When the strontium bismuth antimonide SrBiSb2 (P4/mmm) is calculated with r2SCAN+rVV10 (remark: metallic, and in good metals electrons carry most of the heat), the bulk over shear modulus is 3.75, the longitudinal sound speed is 3.02 km/s, the transverse sound speed is 1.34 km/s, the mean sound speed is 1.51 km/s, the Debye temperature is 145 K and the minimum lattice thermal conductivity is 0.33 W/(m K).
When Cd2Os2O7 (cadmium osmate) (Fd-3m) is calculated with r2SCAN, the bulk over shear modulus is 2.05, the longitudinal sound speed is 5.88 km/s, the transverse sound speed is 3.19 km/s, the mean sound speed is 3.56 km/s, the Debye temperature is 463 K and the minimum lattice thermal conductivity is 1.3 W/(m K). As measured, it has a Debye temperature of 354 K (polycrystal, calorimetric, T^3 term of heat capacity).